| formula | symmetry | case | theory | remark | result | lab value |
|---|---|---|---|---|---|---|
| FePSe | P21/c | - | r2SCAN + SOC | The undoped crystal's own electrons and holes change the coefficient by 10 μV/K or more up to 10¹⁹ per cm³ at 900 K, and the second set's often at heavier doping and lower temperature too. Those values, of which some even have their sign reversed, hang on the gap, and on giving electrons and holes the same relaxation time. r2SCAN usually makes a gap too narrow | intrinsic carrier concentration at 600 K 2e+16 per cm³; intrinsic carrier concentration at 900 K 1.7e+18 per cm³ | - |
| AgCdGaTe$_{3}$ | Cm | - | r2SCAN + SOC | The undoped crystal's own electrons and holes change the coefficient by 10 μV/K or more up to 10¹⁹ per cm³ at 600 K and up to 10¹⁹ at 900 K, and the second set's often at heavier doping and lower temperature too. Those values, of which some even have their sign reversed, hang on the gap, and on giving electrons and holes the same relaxation time. r2SCAN usually makes a gap too narrow. HSE06 gives these bands a gap of 0.61 eV | electrical conductivity per relaxation time σ/τ of the undoped material at room temperature 0.010 ×10¹⁸ per Ω m s; electrical conductivity per relaxation time σ/τ of the undoped material at 600 K 0.27 ×10¹⁸ per Ω m s; electrical conductivity per relaxation time σ/τ of the undoped material at 900 K 1.0 ×10¹⁸ per Ω m s | - |
| fcc Ti | - | - | PET-OMat-S (machine-learned potential) | - | polycrystalline longitudinal elastic wave velocity v$_{l}$ 5.333 km/s; transverse wave speed c$_{T}$ in a polycrystalline solid 2.727 km/s; Debye temperature Θ$_{D}$ from the average sound velocity 352.1 K | Ti (P63/mmc): longitudinal speed of sound = 6070 m/s (298 K), transverse speed of sound = 3.12 km/s (at room temperature), Debye temperature = 425 K (calorimetric, from low-temperature specific heat, critically selected value) |
| TiV$_{3}$ | P4/nmm | gap: HSE06, wavelength: 248, period: 100, width: 30, height: 150 | PBEsol, with independent particles | - | Re(ñ) of the film at 248 nm 0.91; k (film, λ = 248 nm) 3.39 | - |
| Au$_{6}$CuPdSc$_{4}$ | I4mm | - | HSE06 | - | computed band-gap energy 0.00 eV | - |
| Ag$_{6}$AuMg$_{5}$ | Immm | - | r2SCAN | - | bare intraband plasma frequency ħω_p 7.27 eV; minimum unscreened plasma energy over polarizations 6.99 eV; energy of the lowest plasmon mode 7.86 eV; plasmonic figure of merit −ε′/ε″ at 633 nm 1.5; α$_{s}$ (opaque sample) 17 %; visible light transmission (VLT) through a 10 nm film 34 % | - |
| CaY5Te6 | C2/m | - | r2SCAN+rVV10 | - | Re ε$_{r}$ at 633 nm wavelength -0.76; imaginary part of the dielectric constant at a wavelength of 633 nm 2.5 | - |
| AuHf$_{4}$Zn | P4/mmm | - | r2SCAN | - | average QTAIM atomic volume of Hf 17.9 Å³; average QTAIM atomic volume of Au 24.8 Å³; average QTAIM atomic volume of Zn 20.2 Å³ | - |
| O$_{4}$SrY$_{2}$ | Pnma | Y self-interstitial, at the allowed chemical potentials that minimize its formation energy | r2SCAN with HSE06 band edges | further charges may be stable | defect formation energy at the valence band maximum (q = -3) 23.91 eV | - |
| Kr | P6$_{3}$/mmc | - | HSEsol | - | computed smallest direct gap 8.600 eV; hole effective mass m$_{h}$* harmonically averaged over directions 3.142 m0 | Kr (solid, Fm-3m): band gap = 11.61 eV |
| CuLa$_{2}$S$_{5}$Sn | Cmc2$_{1}$ | - | r2SCAN | - | electronic density of states N(E$_{F}$) with SO coupling 0.29 per eV per atom | - |
| GeSbSe$_{3}$Tl | P2$_{1}$/m | - | r2SCAN+rVV10 | - | zz component of the Tl electric-field-gradient tensor in its principal axis system -9.99 ×10²¹ V/m²; asymmetry parameter of the electric field gradient at Tl 0.81; zz component of the Ge electric-field-gradient tensor in its principal axis system -6.47 ×10²¹ V/m²; asymmetry parameter of the electric field gradient at Ge 0.26; abs(C$_{Q}$) for Ge 30.6 MHz; highest zero-field quadrupole resonance frequency of the Ge nuclei 5.08 MHz | - |
| Nb$_{2}$O$_{11}$P$_{2}$Sr | R-3m | - | r2SCAN | - | 11 component of the elastic stiffness tensor in Voigt notation 214 GPa; 12 component of the elastic stiffness tensor in Voigt notation 80.8 GPa; 13 component of the elastic stiffness tensor in Voigt notation 45.5 GPa; 33 component of the elastic stiffness tensor in Voigt notation 117 GPa; 44 component of the elastic stiffness tensor in Voigt notation 54.1 GPa; 14 component of the elastic stiffness tensor in Voigt notation 21.3 GPa | - |
| Ag$_{2}$Au$_{2}$SbSn | I4mm | - | PBEsol | - | enthalpy of formation -0.08 eV atom⁻¹ | - |
| GeMn | C2/m | - | r2SCAN | - | Mn 3d projected DOS at the Fermi level (states/eV per Mn atom) 0.39; Ge 4s projected DOS at the Fermi level (states/eV per Ge atom) 0.019; Ge 4p projected DOS at the Fermi level (states/eV per Ge atom) 0.21 | - |
| CaIn$_{9}$Y$_{2}$ | P4/mmm | - | r2SCAN | - | Ca 3d projected DOS at the Fermi level (states/eV per Ca atom) 0.42; Y 4d projected DOS at the Fermi level (states/eV per Y atom) 0.62; In 5s projected DOS at the Fermi level (states/eV per In atom) 0.12; In 5p projected DOS at the Fermi level (states/eV per In atom) 0.30 | - |
| O$_{3}$SiZn | R3m | (11-20) facet, 11.0 Å thick film | sX-LDA | - | surface ionization potential 8.42 eV | - |
| Si$_{0.6}$Y$_{0.4}$O$_{1.45}$N$_{0.24}$ glass | - | - | HSE06 | a learned potential made the glass | computed band gap (tail states included) 4.789 eV | - |
| Se$_{3}$TaV | C2/m | - | r2SCAN+rVV10 | - | Ta 5d orbital occupancy per atom 4.0; E$_{F}$-referenced center of mass of the occupied Ta 5d partial DOS -2.94 eV; V 3d orbital occupancy per atom 3.9; E$_{F}$-referenced center of mass of the occupied V 3d partial DOS -2.19 eV; Se 4p orbital occupancy per atom 4.4; E$_{F}$-referenced center of mass of the occupied Se 4p partial DOS -3.70 eV | - |
| CS$_{3}$Sc$_{4}$ | I4/mmm | - | r2SCAN | metallic, and in good metals electrons carry most of the heat | electronic thermal conductivity LσT at room temperature (Wiedemann–Franz) 21 W/m·K; ratio of bulk modulus to shear modulus 1.38; speed of longitudinal sound waves 7.78 km/s; transverse sound velocity 4.72 km/s; v$_{m}$ 5.22 km/s; Debye temperature T$_{D}$ 609 K; amorphous limit of the lattice thermal conductivity 1.5 W/m·K | - |
| C$_{14}$H$_{11}$NO$_{2}$S | P-1 | - | r2SCAN+rVV10 | - | N 2p orbital occupancy per atom 3.4; DOS-weighted average of E − E$_{VBM}$ over occupied N 2p states -3.64 eV; S 3p orbital occupancy per atom 1.5; DOS-weighted average of E − E$_{VBM}$ over occupied S 3p states -7.15 eV | - |
| Hf4Zr2FeAs2 | Amm2 | - | HSE06 | - | computed band-gap energy 0.00 eV | - |
| Ge$_{2}$IrPd | Pmc2$_{1}$ | - | r2SCAN+rVV10 | - | density of electronic states g(E) within roughly 0.2 eV on either side of the Fermi level 0.167 states/eV per atom | - |
| Ni$_{4}$SiY | Cmmm | (010) facet, Ni-terminated, with 2 Ni beneath and, on the other side, YSi-terminated, with Ni beneath | r2SCAN | - | surface energy averaged over both terminations 2.02 J/m2; tensile surface stress averaged over both faces and all in-plane directions 1.4 N/m | - |